Table 7. Electron affinity of some elements
Element	EA (kJ/mol)
tungsten	79
cadmium	unbound
chlorine	349
xenon	unbound
osmium	104
thorium	59